Simulation summary

Q: What does r2SCAN+U+rVV10 give for V3ICl7 (P3m1)?
A: The nearest neighbours (V–Cl) is 2.39 Å and the nearest neighbours (V–I) is 2.79 Å.

Task: estimate the DFT-PBEsol result for a (10-10)-oriented film of Hf2Ni4ZnGa (thickness ≈ 10 Å, Pd substituted for the outermost Ni).
Answer: mean distance to the nearest neighbour 2.463 Å, height between the outermost atoms 9.670 Å and distance from a replaced site to the nearest atom of the rest of the film 2.465 Å

Task: estimate the DFT (r2SCAN) result for La3Ni2N6 (I4/mmm) (at 3 GPa).
Answer: volume 13.1 Å³/atom

Task: estimate the r2SCAN+rVV10 result for CaMg2Sb2(0001)/tetragonal BaTiO3(100).
Answer: work of separation 1.36 J/m², shortest distance across 2.05 Å and interface dipole -0.0400 eV

Task: estimate the DFT (r2SCAN) result for Y4AuSe2S (P2/m).
Answer: mean interband ε2 from 800 to 2500 nm 22

Q: What does DFT (r2SCAN) give for Ba10Sr6Ca (P-31m)?
A: The field gradient Vzz (Sr) is -2.06 ×10²¹ V/m², the field gradient's asymmetry (Sr) is 0.64, the quadrupole coupling size (Sr) is 15.2 MHz, the highest NQR line (Sr) is 2.44 MHz, the field gradient Vzz (Ca) is -1.21 ×10²¹ V/m² and the field gradient's asymmetry (Ca) is 0.99.

Task: estimate the r2SCAN+rVV10 shifted to the HSE06 gap result for TlHgRuCl6 (C2).
Answer: theoretical onset above band gap 0.02 eV, onset of direct absorption at 10 per μm 1.87 eV, direct absorption at 589 nm 6.7 per μm and efficiency of an ideal solar cell 0.5 μm thick by direct absorption 23.8 %

Task: estimate the DFT (r2SCAN) result for Ni2PdSb6 (P-31m).
Answer: states at Fermi level with spin-orbit coupling 0.35 per eV per atom

Q: What does r2SCAN+U give for Li3MnV(P2O7)2 (P1)?
A: The hole mass (at 12° from a) is 3.9 m_e and the hole mass (at 12° from [1−1−1]) is 18 m_e.

Task: estimate the DFT (r2SCAN) result for B3 MgO.
Answer: volume 11.8 Å³/atom
When MgO (Fm-3m) is measured, the volume is 9.33 Å³/atom (diffraction).

Task: estimate the r2SCAN+rVV10 result for AlPS4 (P-42c).
Answer: binding energy of chains 119 meV/Å

Task: estimate the DFT (r2SCAN) result for Tm2HfN3 (Immm).
Answer: volume 12.8 Å³/atom

Q: What does DFT (r2SCAN) give for Ta4SiP (P4/mcc)?
A: The field gradient Vzz (Ta) is -13.4 ×10²¹ V/m², the field gradient's asymmetry (Ta) is 0.73, the quadrupole coupling size (Ta) is 1024 MHz, the highest NQR line (Ta) is 207 MHz, the field gradient Vzz (Si) is 4.16 ×10²¹ V/m² and the field gradient's asymmetry (Si) is 0.00.

Q: What does HSE06+SOC give for AsP3 (Cm)?
A: The undoped conductivity over relaxation time (300 K) is 9.8e-05 ×10¹⁸ per Ω m s, the undoped conductivity over relaxation time (600 K) is 0.059 ×10¹⁸ per Ω m s and the undoped conductivity over relaxation time (900 K) is 0.63 ×10¹⁸ per Ω m s.

Q: What does the study of doping limits (r2SCAN, against HSE06's band edges) give for chalcopyrite ZnSiAs2 (I-42d)?
A: The n-type doping limit below the conduction-band bottom is 0.445 eV and the p-type doping limit above the valence-band top is -0.37 eV.

Q: What does DFT (r2SCAN) give for ordered Ba0.25Sr2.75AlO4F (P422)?
A: The largest longitudinal e is 0.00 C/m², the largest longitudinal d is 0.0 pC/N, the largest shear d is 0.5 pC/N, the size of hydrostatic d is 0.0 pC/N, the largest longitudinal g is 0.0 mV m/N and the largest thickness coupling k2 is 0.0 %.

Q: What does hybrid DFT (HSE06) give for a nearest-neighbor As_N–C_Ga pair in GaN (remark: As_N–C_Ga(+1) can rearrange into a lower defect; As_N–C_Ga can rearrange into a lower defect)?
A: The net spin moment (charge +1) is 0 μB.

Q: What does DFT (r2SCAN) give for Ca5Cu3 (I4/mcm)?
A: The shear modulus is 14.6 GPa, the Young's modulus is 38.2 GPa, the Poisson ratio is 0.31, the density is 3.01 g/cm³, the hydrostatic bulk modulus is 32.8 GPa and the universal anisotropy index is 0.14.

Q: What does DFT-PBEsol give for Nb6Fe7 (R-3m)?
A: The net magnetic moment is 0.55 μB/atom.

Q: What does DFT (r2SCAN) give for Y2Sc2Sn2O (I4/mmm)?
A: The electrons per atom (filled shells, Y 4d) is 2.0, the band centre from the Fermi level (filled shells, Y 4d) is -2.25 eV, the electrons per atom (filled shells, Sc 3d) is 1.7, the band centre from the Fermi level (filled shells, Sc 3d) is -2.77 eV, the electrons per atom (filled shells, Sn 5s) is 1.3 and the band centre from the Fermi level (filled shells, Sn 5s) is -7.96 eV.

Task: estimate the DFT (r2SCAN) result for clathrate-II CsNa2Si17.
Answer: plasma frequency 2.16 eV, rms Fermi velocity 3.55 ×10⁵ m/s and resistivity times mean free path 40.1 ×10⁻¹⁶ Ω m²

Task: estimate the r2SCAN+SOC result for valence-band holes in IrSiS (P21/c) (remark: The undoped crystal's own electrons and holes change the coefficient by 10 μV/K or more up to 10¹⁸ per cm³ at 900 K, and the second set's often at heavier doping and lower temperature too. Those values hang on the gap, and on giving electrons and holes the same relaxation time. r2SCAN usually makes a gap too narrow. HSE06 gives these bands a gap of 1.75 eV).
Answer: highest power factor over relaxation time (with a coefficient of at least 100 microvolt per K, 300 K) 19 ×10¹⁰ W/(m K² s)

Q: What does r2SCAN with HSE06 band edges give for the Hf_Bi defect in Bi6HfO8(PO4)2 (C2) (on the 4c site with fractional coordinates (0.17, 0.5, 0.68)) (remark: further charges may be stable)?
A: The unpaired electrons (charge +1) is 0.00 and the unpaired electrons (charge 0) is 1.

Q: What does r2SCAN+rVV10 give for Cu3Al(100)/SrCaSi(100) (remark: this method failed a lab check: work of separation)?
A: The work of separation is 1.28 J/m².

Q: What does MACE-MPA-0 (machine-learned potential) give for NbTaCo (Imma)?
A: The lowest optical phonon at the zone centre (negative if imaginary) is 44.26 cm⁻¹.

Q: What does DFT (r2SCAN) give for Zn(OH)2 (P212121)?
A: The hole mass (along c) is 3.9 m_e, the hole mass (along b) is 6.7 m_e and the hole mass (along a) is 6.8 m_e.

Q: What does DFT (r2SCAN) give for La2Pt4ZnAl3 (P-4m2)?
A: The unscreened plasma energy of free electrons is 4.42 eV, the least unscreened plasma energy over polarisations is 2.82 eV, the lowest plasmon is 12.42 eV, the plasmonic quality −ε1/ε2 at 633 nm is 0.51, the sunlight absorbed by an opaque piece is 37 % and the daylight through a 10 nm film is 35 %.

Task: estimate the r2SCAN+U result for Ca(VO)2(PO4)2·4H2O (P1).
Answer: bulk over shear modulus 2.08, longitudinal sound speed 6.88 km/s, transverse sound speed 3.72 km/s, mean sound speed 4.15 km/s, Debye temperature 587 K and minimum lattice thermal conductivity 1.8 W/(m K)

Task: estimate the r2SCAN+SOC result for Sc2Se (I4/mmm).
Answer: volume 19.4 Å³/atom

Q: What does r2SCAN with HSE06 band edges give for the Ag_C defect in C (Fd-3m)?
A: The transition level above valence band (+2/+1) is 0.61 eV, the transition level below conduction band (+2/+1) is 4.70 eV, the transition level above valence band (+1/0) is 2.06 eV, the transition level below conduction band (+1/0) is 3.24 eV, the transition level above valence band (0/-1) is 3.09 eV and the transition level below conduction band (0/-1) is 2.21 eV.

Task: estimate the DFT (r2SCAN) result for LaInWO6 (P-31c).
Answer: energy above hull 97 meV/atom, cohesive energy 6.09 eV/atom, density 6.89 g/cm³ and formation energy with spin-orbit coupling -2.604 eV/atom

Q: What does DFT (r2SCAN) give for Y2Pd3Ag2 (C2/m)?
A: The plasma frequency is 4.46 eV, the rms Fermi velocity is 5.63 ×10⁵ m/s, the resistivity times mean free path is 14.8 ×10⁻¹⁶ Ω m², the lowest plasma frequency is 3.91 eV, the highest plasma frequency is 5.05 eV and the resistivity times mean free path along best axis is 11.8 ×10⁻¹⁶ Ω m².